DFT results

At the r2SCAN0 level, monoclinic ordered InP0.4As0.6 (space group Cm) (at a pressure of 3 GPa) shows a calculated direct band gap of 1.928 eV. Experiment gives InP0.4As0.6 (alloy, F-43m) a band gap of 0.79 eV (film, 77 K, photoluminescence).
According to r2SCAN+U, NaDyNiWO6 (space group P21) has a valence-band hole effective mass at an angle of 4° to the reciprocal axis c* of 3.2 m₀, a hole effective mass along the b axis of 8.9 m₀ and a hole effective mass mh* at 4° from [100] of 13 m₀.
At the r2SCAN+rVV10 level, Cs3US4 (space group Cmmm) shows a cell volume per atom of 34.6 A^3/atom.
At the HISS level, rhombohedral SrCoF6 (space group R-3m) (remark: doubtful: the run may have ended in a false, metastable or unconverged electronic or spin state) shows a calculated band gap of 0.00 eV.
At the r2SCAN level, orthorhombic ZrPdAs (space group Pmmn) shows a cell volume per atom of 17.2 A^3/atom. Experiment gives it a volume of 16.72 Å³/atom (diffraction).
According to r2SCAN+rVV10, the (100) face of cubic ordered GaSb0.25As0.75 (space group P-43m) (terminated by half a layer of As, with 2 Ga beneath) has an outward shift δz of outer As atoms with respect to mid-slab of 0.05 Å.
According to r2SCAN, Ga2Ti7O6 (space group C2/m) has an electric field gradient Vzz at Ga of 7.98 ×10²¹ V/m², a Ga quadrupolar asymmetry parameter ηQ of 0.88, a magnitude of the Ga quadrupole coupling constant of 33.0 MHz and a highest NQR transition frequency for Ga of 18.5 MHz.
According to HSE06, a random alloy of CuIn0.375B0.625S2 (space group I-42d) has a calculated electronic band gap Eg with SOC included of 2.47 eV.
According to r2SCAN+rVV10 with HSE06 band edges, titanium nitride bromide/WSSe bilayer (remark: unreliable, as it has next to no gap) has a conduction band discontinuity ΔEc (positive if higher in TiNBr) of -1.68 eV.
At the r2SCAN shifted to the HSE06 gap level, rhombohedral Ca2InRh3O8 (space group R3m) shows a calculated onset energy in excess of the band gap Eg of 0.01 eV, a direct absorption onset at α = 10 μm⁻¹ of 3.03 eV, a direct optical absorption coefficient α at λ = 589 nm of 2.0 per μm and an ideal solar cell efficiency η (thickness L = 0.5 μm, direct absorption) of 20.7 %.
At the HSE06 level, titanium at the tantalum position in amorphous Ta2O5 (average over sites) (remark: this method failed its lab check; a learned potential made the glass; the carrier often lies away from the defect) shows a (3-/2-) charge transition level above the VBM of 4.77 eV, a (3-/2-) charge transition level below the CBM of 0.12 eV, a (3-/-) charge transition level above the VBM of 4.69 eV and a (3-/-) charge transition level below the CBM of 0.20 eV.
At the r2SCAN+rVV10 with HSE06 band edges level, oxygen at the sulfur position in 2H-tin(IV) sulfide (remark: further charges may be stable) shows a (0/2+) charge transition level above the VBM of 0.06 eV and a (0/2+) charge transition level below the CBM of 2.26 eV.
At the r2SCAN+rVV10 level, Ge3TeSe2 (space group P3m1) (at 600 K) shows a κph ∥ a of 1.3 W/(m K), a κL,b of 1.3 W/(m K) and a κL along c of 0.70 W/(m K).
According to r2SCAN, tetragonal La2HAsO (space group I-4m2) has a me* of 0.57 m₀.
According to HSE06, monoclinic SrCaLa2Te4 (space group P2/m) has a calculated band gap of 0.00 eV.
At the r2SCAN level, orthorhombic Mo2RhPt5 (space group Amm2) shows an interband ε2 at 0.5 eV of 103, an interband ε2 at 0.75 eV of 60, an interband ε2 at 1 eV of 60, an interband ε2 at 1.25 eV of 52, an interband ε2 at 1.5 eV of 53 and an interband ε2 at 2 eV of 39.